- monoclinic Ca2 In1 Pd2 [C2/c, no. 15]: r²SCAN CV at 50 K 51.0 J/(mol K), CV at 100 K 94.5 J/(mol K), CV at 200 K 115.5 J/(mol K), CV at 298 K 120.5 J/(mol K), CV at 600 K 123.5 J/(mol K), CV at 1000 K 124.5 J/(mol K)
- Ba2Ta15O32 [R-3]: r²SCAN CV at 50 K 162 J/(mol K), CV at 100 K 402 J/(mol K), CV at 200 K 755 J/(mol K), CV at 298 K 941 J/(mol K), CV at 600 K 1137 J/(mol K), CV at 1000 K 1191 J/(mol K)
- cubic Al1 Gd3 O1 [Pm3̄m, no. 221]: r²SCAN CV at 50 K 44.0 J/(mol K), CV at 100 K 79.5 J/(mol K), CV at 200 K 106.5 J/(mol K), CV at 298 K 115.5 J/(mol K), CV at 600 K 122.0 J/(mol K), CV at 1000 K 124.0 J/(mol K)
- Bi2Sn4Se7 [C2/m]: r²SCAN+rVV10 CV at 50 K 191 J/(mol K), CV at 100 K 277 J/(mol K), CV at 200 K 311 J/(mol K), CV at 298 K 318 J/(mol K), CV at 600 K 322 J/(mol K), CV at 1000 K 324 J/(mol K)
- cubic Mn1 O2 [Fd3̄m, no. 227]: r²SCAN+U CV at 50 K 3.3 J/(mol K), CV at 100 K 12.0 J/(mol K), CV at 200 K 35.1 J/(mol K), CV at 298 K 51.0 J/(mol K), CV at 600 K 67.5 J/(mol K), CV at 1000 K 72.0 J/(mol K) [observed: Mn1 O2 (pyrolusite, P42/mnm): heat capacity 54.14 J/(mol K) (298 K)]
- 1T-SnSeS: r²SCAN+rVV10 CV at 50 K 21.0 J/(mol K), CV at 100 K 45.9 J/(mol K), CV at 200 K 64.8 J/(mol K), CV at 298 K 69.9 J/(mol K), CV at 600 K 73.5 J/(mol K), CV at 1000 K 74.4 J/(mol K)
- monoclinic K1 Na1 O3 Ti1 [C2/c, no. 15]: r²SCAN CV at 50 K 22.2 J/(mol K), CV at 100 K 57.6 J/(mol K), CV at 200 K 99.0 J/(mol K), CV at 298 K 119.4 J/(mol K), CV at 600 K 140.4 J/(mol K), CV at 1000 K 145.8 J/(mol K)
- monoclinic C₃H₃N₃O₂ [P2₁/c, no. 14]: r²SCAN+rVV10 CV at 50 K 29 J/(mol K), CV at 100 K 53 J/(mol K), CV at 200 K 81 J/(mol K), CV at 298 K 110 J/(mol K), CV at 600 K 179 J/(mol K), CV at 1000 K 223 J/(mol K)
- bixbyite Gd₂O₃: r²SCAN CV at 50 K 19.5 J/(mol K), CV at 100 K 48.0 J/(mol K), CV at 200 K 87.0 J/(mol K), CV at 298 K 104.0 J/(mol K), CV at 600 K 119.0 J/(mol K), CV at 1000 K 122.5 J/(mol K) [observed: heat capacity 106 J/(mol K) (298.15 K, low-temperature calorimetry)]
- orthorhombic Ce2 O4 Si1 Te1 [Pbcm, no. 57]: r²SCAN+U CV at 50 K 40.8 J/(mol K), CV at 100 K 84.0 J/(mol K), CV at 200 K 130.4 J/(mol K), CV at 298 K 155.2 J/(mol K), CV at 600 K 184.0 J/(mol K), CV at 1000 K 193.6 J/(mol K)
- orthorhombic LiCl·H₂O [Cmcm, no. 63]: r²SCAN CV at 50 K 16.5 J/(mol K), CV at 100 K 41.5 J/(mol K), CV at 200 K 67.0 J/(mol K), CV at 298 K 80.5 J/(mol K), CV at 600 K 96.5 J/(mol K), CV at 1000 K 105.5 J/(mol K) [observed: LiCl(H2O) (phase not stated): heat capacity 23.5 cal/(mol K) (279 to 360 K, mean over temperature range)]
- triclinic Ag1 O7 S2 [P1̄, no. 2]: r²SCAN CV at 50 K 44 J/(mol K), CV at 100 K 81 J/(mol K), CV at 200 K 130 J/(mol K), CV at 298 K 163 J/(mol K), CV at 600 K 213 J/(mol K), CV at 1000 K 234 J/(mol K)
- rhombohedral ordered Mg₂Sn₀.₅Ge₀.₅ [R3̄m, no. 166]: r²SCAN CV at 50 K 17.7 J/(mol K), CV at 100 K 44.4 J/(mol K), CV at 200 K 64.5 J/(mol K), CV at 298 K 69.9 J/(mol K), CV at 600 K 73.5 J/(mol K), CV at 1000 K 74.4 J/(mol K)
- sodalite-type Ca₄Al₆O₁₃: r²SCAN CV at 50 K 53 J/(mol K), CV at 100 K 154 J/(mol K), CV at 200 K 304 J/(mol K), CV at 298 K 398 J/(mol K), CV at 600 K 513 J/(mol K), CV at 1000 K 550 J/(mol K)
- CsInP2O7 [P21/c]: r²SCAN CV at 50 K 46 J/(mol K), CV at 100 K 91 J/(mol K), CV at 200 K 150 J/(mol K), CV at 298 K 185 J/(mol K), CV at 600 K 239 J/(mol K), CV at 1000 K 260 J/(mol K)
- monoclinic Cu1 Na1 O2 [C2/m, no. 12]: r²SCAN CV at 50 K 10.8 J/(mol K), CV at 100 K 33.2 J/(mol K), CV at 200 K 62.4 J/(mol K), CV at 298 K 77.2 J/(mol K), CV at 600 K 92.8 J/(mol K), CV at 1000 K 97.2 J/(mol K)